Simulation summary

trigonal AuPbBi [P3m1], (0001) biaxial strain, ε = +2% by PBEsol → computed bandgap energy 0.00 eV
monoclinic KTaS5 [P21/c] by HSE06, on the structure from r2SCANh, of the electrons alone, at long wavelengths → n (HSE06) 2.247, HSE06-calculated refractive-index anisotropy Δn 0.529
NaVI4 [P-1] by HSE06 → maximum absolute local magnetic moment on V (atomic-sphere integration) 2.02 μ_B
HZO, indium hopping between interstitial positions, ordered ferroelectric, q=+3 by HSE06 (remark: r2SCAN's barrier changed by +0.40 eV from the smaller supercell to the larger, so it may not be converged in the cell's size; r2SCAN's value in the smaller cell, where this and the later corrections are taken, differs from the larger cell's by 0.41 eV; this method missed its lab check) → migration energy barrier in the [1 0 0] direction 2.29 eV
tetragonal SrTi2Ir2 [I4/mmm] by r2SCAN → volume-normalized absorption cross section of a small nanosphere in water (400–700 nm) 13 μm²/μm³, volume-normalized absorption cross section of a small nanosphere in water (700–1350 nm) 6.4 μm²/μm³
spinel cadmium indate [Fd-3m] by SOGGA11 → atomic volume 14.7 Å³ per atom; vs lab value: volume = 13.75 Å³/atom (diffraction)
triclinic Cu2WO4 [P-1] by r2SCAN + SOC → valence-band spin splitting 0.00 meV, α (VB spin splitting) 0.00 eV Å, conduction band spin-splitting energy 0.00 meV, conduction-band spin-splitting coefficient α 0.00 eV Å
orthorhombic Y3Rh2Si3 (100) [Cmcm], Y3Rh2Si3-terminated, with Y3Rh2Si3 beneath by r2SCAN → half the trace of the surface stress tensor (tensile positive) 2.0 N/m
TiFeN [P4/nmm], spins up-up-down-down by r2SCAN (remark: doubtful) → energy relative to the FM-initialized state 303.1 meV per Fe atom
trigonal Tl3Y(BO3)2 [P-3m1] by r2SCAN → atomic volume 15.9 Å³ per atom
tetragonal KReClF5 [I4mm] by r2SCAN (remark: doubtful) → harmonic average of the effective mass of holes over crystal directions 5.679 m_e
Ag2In2Te3S [C2] by HSE06 → computed bandgap energy 1.06 eV
triclinic SrAg2SiTe3Se [P1] by HSE06 → conduction-band effective mass 0.36 m_e
triclinic Na6(AsF6)F6 [P-1] by r2SCAN → net magnetic moment μ 0.05 Bohr magnetons per atom
orthorhombic ScRuAl [Pnma] by r2SCAN → unscreened Drude plasma frequency ħω_p 3.98 eV, minimum principal-axis bare plasma energy ħω_p,min 3.27 eV, lowest plasmon energy ħω_pl 16.02 eV, total solar absorptance of an opaque surface 40 %, visible light transmittance of a 10 nm film 18 %, width of the hyperbolic region 0.00 eV
orthorhombic cesium 5-azidotetrazolate (111) [P212121], terminated by N (out of CsN2), with N (out of CN2), N, a half-occupied layer of N, N, a half-occupied layer of N and N beneath, from the bulk band edges by HSE06 → conduction band minimum below the vacuum level 2.14 eV